Simulation summary

When a neutral Mo vacancy in TiV2MoN4 [P3m1] (32-atom cell) is calculated with LDA, the electronic DOS in a window of about ±0.4 eV centered on the Fermi energy is 0.499 states/eV per atom.
We ran optB86b-vdW on Co1 Mn3 Ni2 [P4/mmm, no. 123] and found that its electronic DOS in a window of about ±0.4 eV centered on the Fermi energy is 0.842 states/eV per atom, its DOS spin polarization near EF is 11.95 % and its maximum atom-resolved spin moment is 3.409 Bohr magnetons.
When Pb2CdSnTe4 [Cccm] (+1.6% uniaxial strain along [100]) is calculated with HSE06, the electronic DOS in a window of about ±0.4 eV centered on the Fermi energy is 0.043 states/eV per atom.
We ran r²SCAN on Ag1 Co15 Sn4 [P4/mmm, no. 123] and found that its electronic DOS in a window of about ±0.4 eV centered on the Fermi energy is 0.776 states/eV per atom, its DOS spin polarization near EF is -58.69 % and its maximum atom-resolved spin moment is 2.027 Bohr magnetons.
We ran HSE06+D3(BJ) on As6 B1 Ga2 Sb3 [P3m1, no. 156] and found that its electronic DOS in a window of about ±0.4 eV centered on the Fermi energy is 0.215 states/eV per atom.
When the point defect La_Ru^{0} in La2 Ru2 Zn1 [C2/m, no. 12] (30-atom supercell) is calculated with r2SCAN+SOC, the electronic DOS in a window of about ±0.4 eV centered on the Fermi energy is 0.685 states/eV per atom.
We ran TM on Nb substituting for Ti in TiIr3 [P63/mmc] (1 in 6) and found that its electronic DOS in a window of about ±0.4 eV centered on the Fermi energy is 0.768 states/eV per atom.
When Co1 Fe4 Ni15 [P4/mmm, no. 123] (-3% strain along the [110] axis, no transverse cell relaxation) is calculated with HISS, the electronic DOS in a window of about ±0.4 eV centered on the Fermi energy is 0.182 states/eV per atom, the DOS spin polarization near EF is -1.63 % and the maximum atom-resolved spin moment is 3.573 Bohr magnetons.
In experiments on Ni0.5Pt0.5 (alloy, Fm-3m) at ambient pressure, the ordered moment is 0.28 μB (for Ni, magnetic diffuse neutron scattering). When Ni1 Pt1 [Pmma, no. 51] (at a pressure of 9 GPa) is calculated with GGA-PBEsol, the electronic DOS in a window of about ±0.4 eV centered on the Fermi energy is 1.603 states/eV per atom, the DOS spin polarization near EF is -33.22 % and the maximum atom-resolved spin moment is 0.630 Bohr magnetons.
When Cu2 Ni2 Rh1 Ti1 [P-4m2, no. 115] (superlattice, 2/2 stacking) is calculated with WC (remark: doubtful: the average over energy may be far from the value at the Fermi level itself, and can even change the other way), the electronic DOS in a window of about ±0.4 eV centered on the Fermi energy is 0.904 states/eV per atom.
We ran HSE06 on Ti substituting for Ta (next to 8 Mo and 6 Ta) in Ta3Mo5 [I4mm] (1 in 12) and found that its electronic DOS in a window of about ±0.4 eV centered on the Fermi energy is 0.472 states/eV per atom.
We ran r²SCAN on Sn5Ge7 [Cm] and found that its electronic DOS in a window of about ±0.4 eV centered on the Fermi energy is 0.068 states/eV per atom.
We ran GGA-PBEsol on L12 titanium trialuminide [Pm-3m, no. 221] and found that its electronic DOS in a window of about ±0.4 eV centered on the Fermi energy is 0.565 states/eV per atom.
When the point defect V_Au^{0} in Au1 La2 Rh2 [P4/mbm, no. 127] (30-atom supercell) is calculated with GGA-PBEsol, the electronic DOS in a window of about ±0.4 eV centered on the Fermi energy is 0.599 states/eV per atom.
We ran r2SCAN+rVV10 on VNb2WSe8 [Pmm2] and found that its electronic DOS in a window of about ±0.4 eV centered on the Fermi energy is 0.310 states/eV per atom and its maximum atom-resolved spin moment is 1.403 Bohr magnetons.
When Ag1 Au1 Te8 Tl2 [P-1, no. 2] is calculated with HSE06, the electronic DOS in a window of about ±0.4 eV centered on the Fermi energy is 0.355 states/eV per atom.
When Cr10 W1 [C2/m, no. 12] ((010) biaxial strain, ε∥ = +1%, ε⊥ = 0) is calculated with GGA-PBEsol, the electronic DOS in a window of about ±0.4 eV centered on the Fermi energy is 0.781 states/eV per atom, the energy relative to the unstrained structure is 4.895 meV atom⁻¹ and the mean biaxial stress (tension positive) is 6.559 GPa.
We ran r2SCAN+SOC on the point defect Sn_Si (3-fold site) in Cu1 La2 Si2 [C2/m, no. 12] (1 out of 12) and found that its electronic DOS in a window of about ±0.4 eV centered on the Fermi energy is 0.579 states/eV per atom.
We ran GGA-PBEsol on YScPd2 [Immm] and found that its electronic DOS in a window of about ±0.4 eV centered on the Fermi energy is 0.701 states/eV per atom.
We ran WC on the point defect La_Nb in beta-diniobium carbide (doped with 16.7% lanthanum) and found that its electronic DOS in a window of about ±0.4 eV centered on the Fermi energy is 0.650 states/eV per atom.
We ran WC on Sc2NbB6 [P6/mmm] and found that its electronic DOS in a window of about ±0.4 eV centered on the Fermi energy is 0.183 states/eV per atom.
We ran r²SCAN on the point defect Ir_Al^{0} in ordered Ir3In0.5Al0.5 [P4/mmm, no. 123] (32-atom supercell) and found that its electronic DOS in a window of about ±0.4 eV centered on the Fermi energy is 0.845 states/eV per atom.
We ran rSCAN on As1 B7 N6 [R3m, no. 160] and found that its electronic DOS in a window of about ±0.4 eV centered on the Fermi energy is 0.056 states/eV per atom.
We ran HSE12s on La3 Mg4 Sc1 [P4/mmm, no. 123] and found that its electronic DOS in a window of about ±0.4 eV centered on the Fermi energy is 0.897 states/eV per atom.